First-principles data

crystal, symmetry, system, method, remark, result, lab value
CdZrBi, "P4/nmm, tetragonal", -, vdW-DF-cx, -, mean density of states in a window of roughly ±0.4 eV centred on E_F 0.501 states/eV per atom, -
a-(SiO2)0.63(ZnO)0.19(TiO2)0.18, -, -, r2SCAN+rVV10, a learned potential made the glass; this method failed its lab check; its conductivities tend to be low, κ_AF(100 K) 0.416 W/mK; κ_AF(150 K) 0.557 W/mK; κ_AF(200 K) 0.653 W/mK; κ_AF(250 K) 0.722 W/mK; κ_AF(400 K) 0.847 W/mK; κ_AF(500 K) 0.892 W/mK, -
ZnCoIrO6, "P-31c, trigonal", -, r2SCAN+U, -, DOS-weighted average phonon frequency ω_av 386 cm^-1; Debye temperature from the mean phonon frequency 741 K; maximum phonon gap width Δω_max 60 cm^-1; zero-point energy correction 71.9 meV atom⁻¹; constant-volume specific heat capacity at 298 K 0.400 J/(g K), -
Ag3As11, "Cm, monoclinic", +1% biaxial strain in the (001) plane, HSE, -, unit-cell parameter a 14.35 angstrom; cell length b 8.243 angstrom; unit-cell parameter c 7.031 angstrom; ρ_calc 5.321 g cm⁻³; average nearest-neighbour interatomic distance 2.474 angstrom; shortest bond length from Ag to its first coordination sphere 2.622 angstrom, -
Ba4BiOTe, Cmcm, -, r2SCAN+rVV10, -, mean Bader effective charge Q_B of Ba 1.24 e; mean Bader effective charge Q_B of Bi -1.92 e; mean Bader effective charge Q_B of O -1.48 e; mean Bader effective charge Q_B of Te -1.54 e, -
Tl5SbS6, "C2/m, monoclinic", -, r2SCAN+rVV10, -, formation energy -0.34 eV per atom, -
Ba3SnSb2O9, "P-3m1, trigonal", -, r²SCAN, -, reflectance trough wavelength 500 nm; R at the reflectance dip 3 %, -
ScZrRuIn, P4mm, -, PET-MAD-S 1.6 (machine-learned potential), -, atomic volume 19.9 Å³ per atom, -
Immm CsS(011) on P42/mnm CoF2(100), -, -, r2SCAN+rVV10 with HSE06 band edges, -, ΔE_v (CsS relative to CoF2) 2.83 eV; ΔE_c (CsS relative to CoF2) 0.563 eV, -
Y2IrCu3, P21/m, no spin, r²SCAN, -, atomic volume 18.0 Å³ per atom, -
LuOs3B2, "P6/mmm, hexagonal", -, r²SCAN, "metallic, and in good metals electrons carry most of the heat", Pugh's ratio B/G 2.06; v_l 5.33 km s⁻¹; shear wave velocity 2.89 km s⁻¹; mean sound velocity v_m 3.23 km s⁻¹; T_D 408 K; minimum lattice thermal conductivity κ_min 1.1 W/mK, "Debye temperature = 355 K (polycrystal, calorimetric, T^3 term of normal-state heat capacity)"
Sc3Pt3CuGe2, P-62m, -, r²SCAN, -, interband contribution to ε_2 at 3 eV 15; interband contribution to ε_2 at 5 eV 8.3, -